According to r²SCAN+rVV10, CoGd7I12 (P1, no. 1) has a magnetization of 0.34 T.
At the r²SCAN+rVV10 with HSE06 band edges level, a lanthanum-for-barium substitution in rock salt BaS (Fm-3m, no. 225) (growth conditions most conducive to defect formation) shows an E_form (E_F at midgap) of -1.18 eV.
According to DFT (r2SCAN), CuRu5Nb2B2 (P4/mbm, no. 127) has a colour parameter L* of 81, an a* (CIELAB colour) of -1, a color parameter b* of 1 and a colour coordinate C* (CIELAB) of 1.
At the DFT (r2SCAN) level, Fe2BaOS2 (Pmmn, no. 59) (300 K) shows a median heat-carrier MFP of 47 nm, a median group velocity of heat-carrying phonons of 2.3 km/s and a thermal-conductivity-weighted median phonon lifetime of 16 ps.
According to hybrid DFT (HSE06), Th3As4 (R-3m, no. 166) has a computed E_gap of 0.16 eV. In the lab, Th3As4 (I-43d) shows a band gap of 0.43 eV (experimental value quoted from the Gmelin handbook).
According to DFT (r2SCAN), Y5O4F7 (Aea2, no. 41) has a formation energy relative to the convex hull of 13 meV/atom, an E_coh of 6.66 eV per atom and a mass per unit volume of 5.14 g/cm3.
At the DFT (r2SCAN) level, PtMgBa (P4/nmm, no. 129) shows a N_5d(E_F) of Ba in states/(eV·Ba atom) of 0.36 and a N_5d(E_F) of Pt in states/(eV·Pt atom) of 0.075.
According to DFT (r2SCAN), YScO3 (P63cm) has an average Bader volume of Y of 12.2 Å³, an average Bader volume of Sc of 9.2 Å³ and an average Bader volume of O of 15.1 Å³.
At the r²SCAN+rVV10 level, C4H12AlF5N10 (Fdd2, no. 43) shows a V_zz(Al) of 1.52 ×10²¹ V/m², a η of the EFG at Al of 0.65, an Al quadrupolar coupling constant C_Q (absolute value) of 5.40 MHz and a maximum aluminum nuclear quadrupole resonance (NQR) frequency of 1.51 MHz.
At the DFT (r2SCAN) level, Sc5Ni (C2/m) shows a shear modulus G of 36.1 GPa, an E of 91.0 GPa, a Poisson's ratio ν of 0.26, a mass per unit volume of 3.60 g/cm3, a B of 63.1 GPa and a universal anisotropy index (5G_V/G_R + K_V/K_R − 6) of 0.32.
According to DFT-PBEsol, beta-Li3TaO4 (C2/c) (-1% uniaxial strain along [001]) (remark: doubtful) has a hole effective mass m_h* harmonically averaged over directions of 1.769 m0.
At the DFT (r2SCAN) level, Cu2FeSiS4 (I-42m) shows a ⟨μ_spin(Fe)⟩ including induced moments of 4 μ_B.